Calculated properties

* Sr4MgZnAl2In4 in P1: PBEsol bulk modulus B 41 GPa
* orthorhombic Sr$_2$MgSnO$_5$ (strontium magnesium tin oxide) in Cmc2$_1$: r²SCAN bulk modulus B 70 GPa
* Mg2ScWS6 in R3: PET-OMAD-S (machine-learned potential) bulk modulus B 82 GPa
* tetragonal Zr$_2$Pd$_9$Ag intermetallic in P4/mmm: r²SCAN bulk modulus B 170 GPa
* monoclinic C$_{12}$H$_{12}$N$_2$S$_2$ in P2$_1$: r²SCAN+rVV10 bulk modulus B 12 GPa
* rhombohedral YGa$_3$S$_6$ (yttrium gallium sulfide) in R$\bar{3}$: r²SCAN bulk modulus B 67 GPa
* NbRuPt2 in P4/mmm: PBEsol bulk modulus B 295 GPa
* monoclinic LaSnO$_2$Br in Cm: MACE-MPA-0 (machine-learned potential) bulk modulus B 45 GPa
* tetragonal Ti$_2$MnCuAl$_4$ intermetallic in P4/mmm: PBEsol bulk modulus B 116 GPa
* Sr2AuRhO6 in C2/m: r²SCAN bulk modulus B 116 GPa
* Zn2MnO3 in Cc: r²SCAN+U bulk modulus B 139 GPa
* rutile SnO$_2$: r²SCAN bulk modulus B 207 GPa; vs experiment: bulk modulus 212.3 GPa (single crystal, 298 K, ultrasonic pulse superposition)
* rhombohedral Y$_2$PTe in R$\bar{3}$m: r²SCAN+rVV10 bulk modulus B 79 GPa
* tetragonal Ta$_4$W$_3$Cr intermetallic in P4/mmm: r²SCAN bulk modulus B 233 GPa
* tetragonal La$_2$MnPd$_4$Ge$_3$ (lanthanum manganese palladium germanide) in P$\bar{4}$m2: r²SCAN bulk modulus B 112 GPa
* monoclinic Li$_2$YScSe$_3$S in Pm: PBEsol bulk modulus B 49 GPa
* tetragonal BaMgCuGe$_2$ (barium magnesium copper germanide) in I$\bar{4}$m2: r²SCAN bulk modulus B 59 GPa
* trigonal NaNiFeF$_6$ (sodium nickel iron fluoride) in P$\bar{3}$1c: r²SCAN+U bulk modulus B 48 GPa
* tetragonal Ni$_4$RhCu$_4$ intermetallic in I4/mmm: r²SCAN bulk modulus B 189 GPa
* cubic Co$_7$Ir intermetallic in Fm$\bar{3}$m: r²SCAN bulk modulus B 211 GPa
* MgRuO4 in P21/c: r²SCAN bulk modulus B 152 GPa
* LiAu3 in Pm-3m: r²SCAN bulk modulus B 114 GPa
* LiH2PO4 in Pna21: r²SCAN bulk modulus B 34 GPa
* orthorhombic Hf$_3$RhSi$_3$ (hafnium rhodium silicide) in Cmcm: r²SCAN bulk modulus B 178 GPa
* orthorhombic MnFeAl$_2$ intermetallic in Pmmm: r²SCAN bulk modulus B 116 GPa
* ScSb2 in Pnma: r²SCAN bulk modulus B 69 GPa
* cubic Ba$_2$BiAlO$_6$ (barium bismuth aluminum oxide) in Fm$\bar{3}$m: r²SCAN bulk modulus B 146 GPa
* orthorhombic FeRu$_6$Ga$_5$ intermetallic in Cmmm: r²SCAN bulk modulus B 228 GPa
* monoclinic Nb$_2$PdTe$_6$ (niobium palladium telluride) in C2/m: r²SCAN+rVV10 bulk modulus B 33 GPa
* tetragonal Cu$_4$Au$_3$Al$_4$ intermetallic in I4/mmm: r²SCAN bulk modulus B 146 GPa
* orthorhombic CaPd$_2$Al$_5$ intermetallic in Immm: r²SCAN bulk modulus B 89 GPa
* ScMnPb in P63/mmc: r²SCAN bulk modulus B 66 GPa